Crystal; Space group; System; observed; Functional; Remark; Result
WZnCa2N4; P2_1/m, No. 11; -; -; DFT (r2SCAN); -; magnetization M 0.00 μB/atom
ThBi4Te; P4/nmm; -; -; DFT (r2SCAN); -; "flat-surface absorptance averaged over the solar spectrum 26 %; −ε′/ε″ (633 nm) 0.64; reflectance at 633 nm 74 %; reflectance contrast between polarisations at 633 nm 22 points"
SrGaSnH; P3m1; +4.5% uniaxial strain along [0001]; -; DFT (r2SCAN); -; mean ε_trans -0.510 %
PdBr2; Pnnm; temperature: 600, doping: 21; -; scattering in proportion to the density of states in r2SCAN with spin-orbit coupling; -; "thermopower at 600 K for electron doping of 10²¹ cm⁻³ in the DOS scattering model -175 μV K⁻¹; thermopower at 600 K for hole doping of 10²¹ cm⁻³ in the DOS scattering model 48 μV K⁻¹"
Yb2VO4; P42/ncm; -; -; hybrid DFT (HSE06); -; D_calc 8.88 g/cm³
LiMgGa; Pnma; wavelength: 350, thickness: 10; -; PBEsol, for the best-conducting or the mean polarisation; -; energy of the lowest-lying plasmon mode for the most conducting or the mean polarization 12.15 eV
Ni7Zn9; P4/mmm; -; -; DFT (r2SCAN); -; magnetization M 0.00 μB/atom
AuCu3-type In3Y; Pm-3m, No. 221; (001) in-plane biaxial strain of +1%; unstrained In3Y (Pm-3m): resistivity 8 μΩ cm (single crystal, 295 K, four-wire resistance); DFT (r2SCAN); -; "lowest zone-centre optic mode frequency (negative when imaginary) 86.24 cm⁻¹; phonon contribution to the basal-plane electrical resistivity at room temperature 14.31 uOhm cm; 300 K lattice-scattering resistivity along c 12.87 uOhm cm; electron-phonon coupling constant λ 0.492; electron mean free path (EMFP) at room temperature 9.328 nm"
NiCo9; R-3m, No. 166; -; -; DFT (r2SCAN); -; "largest local moment 1.96 μ_B; magnetization 1.86 T; modulus of the electron spin polarization P(EF) 64 %; energy change from FM to the most stable non-FM ordering 64 meV per magnetic atom"
anti-CdCl2-type dicesium oxide; -; (0001) in-plane biaxial strain of +2.4%; unstrained Cs2O (R-3m): smallest direct gap 2.2 eV (powder, 4.2 K, optical absorption); DFT (r2SCAN); -; calculated lowest direct band-gap energy E_dir 1.889 eV
LaZn; Pm-3m, No. 221; -; -; DFT-PBEsol; doubtful; electron-phonon resistivity at 300 K 40.8 uOhm cm
RuGdCa2O6; C2/m, No. 12; -; -; DFT (r2SCAN); -; volume 13.2 Å^3/atom
aluminum orthoarsenate; I4_1md, No. 109; -; AlAsO4 (P3121): formation enthalpy -1431.1 kJ/mol (298.15 K); DFT-PBE; -; heat of formation -1.90 eV per atom
Ti3Se4S2; P-3m1, No. 164; -; -; DFT-PBEsol; -; volume 19.9 Å^3/atom
TiScN2; P4/mmm, No. 123; -; -; DFT (r2SCAN); -; "plasma energy (minimum over polarisation directions) 5.83 eV; flat-surface absorptance averaged over the solar spectrum 46 %; −ε′/ε″ (633 nm) 0.00; reflectance at 633 nm 16 %; visible light transmittance of a film 10 nm thick 71 %; reflectance contrast between polarisations at 633 nm 15 points"
Ga6Te3Se2S; -; freestanding sheet; -; DFT (r2SCAN); -; calculated bandgap energy 1.60 eV
Mo2TaC2; R-3m, No. 166; -; -; DFT (r2SCAN); -; "shear elastic modulus 113.5 GPa; elastic modulus 303 GPa"
NaLiMg2As2; P-4m2; -; -; r2SCAN+rVV10; -; volume 21.0 Å^3/atom
Hg4O2BrF; Cc, No. 9; -; -; r2SCAN+D4; -; volume 20.1 Å^3/atom
Ti2Be3N4; P-6m2, No. 187; -; -; r2SCAN+rVV10, from the optical spectrum; -; intraband plasma energy ħω_p 2.89 eV
gadolinium(II) chloride; R3m, No. 160; -; -; r2SCAN+rVV10; -; volume 26.0 Å^3/atom
RbFeF4; P-62m; -; -; r2SCAN+U; -; "largest local moment 4.00 μ_B; magnetization 0.00 T; energy change from FM to the most stable non-FM ordering -74 meV per magnetic atom"
Be2KP2; I4/mmm, No. 139; element: K; -; PBEsol, harmonic; -; one-dimensional root mean square displacement of potassium atoms at 298 K (PBEsol) 0.131 Å
PdCs2Cl4F; I4/mmm, No. 139; -; -; DFT (r2SCAN); -; "frequency ω of the phonon with the highest Raman intensity 442 cm⁻¹; dS/dΩ of the strongest Raman line with ω > 50 cm⁻¹ 54455.6 10⁻⁹ per cm and steradian; total Raman efficiency S_tot for shifts above 50 cm⁻¹ without LO lines 57255.9 10⁻⁹ per cm and steradian; Raman peak area ratio A_strongest/A_total for non-LO modes above 50 cm⁻¹ 95 %; maximum zone-center phonon frequency without the nonanalytic correction 533 cm⁻¹"